Simulation summary

Compound	Functional	V/N [Å³ per atom]	experiment
ilmenite CdTiO3	LDA	11.4	volume = 11.85 Å³/atom (diffraction)